First-principles data

## WMo2STe3Se2 (Cm)
r2SCAN+rVV10 results
frequency of the lowest Γ-point optical mode (negative values denote imaginary frequencies): 81.62 1/cm

## Cu3O (P6322, #182), constrained to the Cu3N lattice
vdW-DF-C09 results
theoretical E_gap: 0.00 eV

## anti-ReO3 cuprous nitride, +0.75% (001) biaxial strain
PBEsol+D3(BJ) results
remark: without LO-TO splitting
highest Γ-point phonon frequency: 744 1/cm
measured: Cu3N (cubic anti-ReO3, Pm-3m): highest zone-centre phonon 629.1 cm⁻¹ (film, FTIR reflectivity and transmissivity)

## SnMo3S6Te2 (P3m1)
rVV10 results
mean density of states in a window of roughly ±0.4 eV centred on E_F: 0.149 states/eV per atom

## β-gallium monosulfide (P63/mmc, #194)
HSE06+D3 results
ΔE_f: -0.77 eV/atom
measured: formation enthalpy -1.01 eV/atom (298 K, combustion calorimetry)

## La2Sc2O (P4/mmm, #123)
r2SCAN+rVV10 results
modulus of rigidity (G): 40 GPa
tensile modulus: 99 GPa

## Zr4IrSi (P4/mcc, #124)
r2SCAN results
wavelength at the reflectance minimum: 450 nm
R at the reflectance dip: 43 %

## SrHf7O15 (P1, #1)
r2SCAN results
CBM effective mass: 5.90 m₀

## hexagonal GaN(11-20) deposited on rhombohedral LaAlO3(01-12)
r2SCAN+rVV10 results
closest atomic contact across the interface: 1.88 Å

## Sr2SCl2 (R-3m, #166), constrained to the Sr2SBr2 lattice
r2SCAN+D3(BJ) results
theoretical E_gap: 4.36 eV

## C6H3Ag2ClO4S (P21/c, #14)
r2SCAN+rVV10 results
CBM effective mass: 1.60 m₀

## ScNi2In (P63/mmc, #194)
r2SCAN results
main component V_zz of the EFG tensor at Sc: 5.76 ×10²¹ V/m²
Sc-site field-gradient asymmetry parameter: 0.00
size of the Sc NMR quadrupolar coupling C_Q: 30.6 MHz
highest ν_NQR(Sc): 6.57 MHz
main component V_zz of the EFG tensor at Ni: -1.09 ×10²¹ V/m²
Ni-site field-gradient asymmetry parameter: 0.00

## CsNp(SO4)2 (P21/c, #14)
r2SCAN shifted to the HSE06 gap results
direct absorption edge (α = 1 μm⁻¹): 4.25 eV
theoretical onset–gap separation (E_onset − E_gap): 0.15 eV
direct absorption edge (α = 10 μm⁻¹): 6.22 eV
optical absorption coefficient for vertical transitions at a wavelength of 589 nm: 0.00 per μm
ideal solar cell efficiency for a 0.5 μm thick absorber with direct absorption only: 0.0 %

## AuCuCoSn (P3m1, #156), at 15 gigapascals
vdW-DF3-opt1 results
V/N: 15.2 Å³/atom

## sinoite (disilicon dinitride oxide), oxygen vacancy
HSE06 results
remark: shallow levels aren't counted
q_max (most positive stable charge): 2 e
most negative stable charge state: -2 e

## BaY2MgO5 (Immm, #71), electrons as charge carriers
r2SCAN + spin-orbit coupling results
absolute Seebeck coefficient S(T = 600 K) at doping level N = 1e+18 cm⁻³: -554 μV/K
absolute Seebeck coefficient S(T = 600 K) at doping level N = 1e+19 cm⁻³: -357 μV/K
absolute Seebeck coefficient S(T = 600 K) at doping level N = 1e+20 cm⁻³: -173 μV/K
absolute Seebeck coefficient S(T = 600 K) at doping level N = 1e+21 cm⁻³: -58 μV/K

## Fe6SiB2 (Immm, #71)
PBEsol+DMFT at 600 K with a fixed double counting results
magnetic-ion character at the poorer band edge in DMFT, set to 0 if gapless or if a wide band determines the gap: 0.00 %

## Pb(001)/MoSi2(110)
r2SCAN+rVV10 results
reversible work per unit area to separate the interface into two free surfaces: 1.41 J m-2
work of adhesion (capped at twice the metal surface energy): 0.93 J m-2
contact angle (CA): 0 deg
vertical distance across the interface: 2.58 Å

## cubic diamond (carbon), +2.4% [111] uniaxial strain, lateral dimensions fixed
r2SCAN results
static ε_r: 5.8
measured: C (diamond, Fd-3m): static permittivity 5.5 (undoped)

## LaNbAsO (P4/nmm, #129)
r2SCAN results
second-order elastic constant C11: 156 GPa
second-order elastic constant C12: 95.7 GPa
second-order elastic constant C13: 63.2 GPa
second-order elastic constant C33: 132 GPa
second-order elastic constant C44: 51.7 GPa
second-order elastic constant C66: 73.6 GPa

## CaSn3 (P4mm, #99)
r2SCAN results
unscreened free-carrier plasma energy ħω_p: 4.14 eV
lowest bare plasma energy over all polarisations: 3.44 eV
lowest bulk plasmon energy: 13.09 eV
plasmonic quality factor −ε_1/ε_2 at 633 nm: 1.1
solar energy absorption of an opaque layer: 20 %
luminous transmittance of a 10 nm thick film: 16 %

## CsNpF5 (C2/c, #15)
r2SCAN results
electron effective mass m_n* (density of states): 36 m₀
conduction-band effective DOS at 300 K: 5.4e+21 cm⁻³
ΔE to next CB (same spin): 0.06 eV
hole density-of-states effective mass: 34 m₀
valence band effective density of states N_v at 300 K: 4.9e+21 cm⁻³
energy separation to the next valence band of the same spin: 0.19 eV

## CaSeO3 (Pnma)
the Bethe-Salpeter equation (on r2SCAN's bands) results
Bethe-Salpeter binding energy E_b of the first singlet exciton: 1.227 eV
energy of the first bright exciton relative to the lowest singlet exciton: 87 meV
offset above S_1 of the lowest singlet exciton that is not optically dark: 87 meV
total oscillator strength of the lowest bright exciton: 1.28 per nm³
first bright exciton's oscillator strength in its most strongly absorbed polarisation: 3.8 per nm³
E(S_1) − E(T_1): 870.8 meV

## MnInCr2O6 (P1), at 300 K
r2SCAN+U results
phonon frequency below which 50% of the heat is carried: 70 1/cm
phonon frequency below which 90% of the heat is carried: 208 1/cm

## Ag4Bi2O5 (Pnna, #52), 300 K
r2SCAN results
a-axis phonon thermal conductivity κ_ph: 1.2 W/m·K
κ_lat (b axis): 0.77 W/m·K
lattice thermal conductivity along the c axis: 0.78 W/m·K

## HfOsAs (P-62m, #189)
MS-B86bl results
mean density of states in a window of roughly ±0.2 eV centred on E_F: 0.543 states/eV per atom

## Zn2OS (Pmmn, #59)
PBEsol results
V/N: 13.4 Å³/atom

## BaSi2P2 (P42mc, #105), oxygen-on-phosphorus substitution
HSE06 results
trap level E_t − E_v (+1/−1): 1.15 eV
trap depth E_c − E_t (+1/−1): 0.19 eV

## zincblende Ge0.5Si0.5, interstitial manganese atom
r2SCAN with HSE06 band edges results
trap level E_t − E_v (+2/+1): 0.19 eV
trap depth E_c − E_t (+2/+1): 0.91 eV
trap level E_t − E_v (+1/0): 0.70 eV
trap depth E_c − E_t (+1/0): 0.40 eV

## zinc-blende AlAs (F-43m)
r2SCAN results
largest linear electro-optic coefficient: 1.11 pm/V
maximum electro-optic figure of merit n³r: 26.0 pm/V
highest n³r normalized by the relative permittivity in the field direction: 2.55 pm/V
index of refraction (n): 2.865
measured: refractive index 3.2 (sphalerite, at 540 nm)

## Tl2TcF7 (C2/c, #15)
r2SCAN results
energy above the ground-state hull: 50 meV/atom
cohesive energy: 3.89 eV/atom
D_calc: 6.54 g/cm3
heat of formation with spin-orbit effects included: -2.190 eV/atom

## C8H16Au2N8Ni (C2/m)
r2SCAN+rVV10 results
CBM effective mass: 0.47 m₀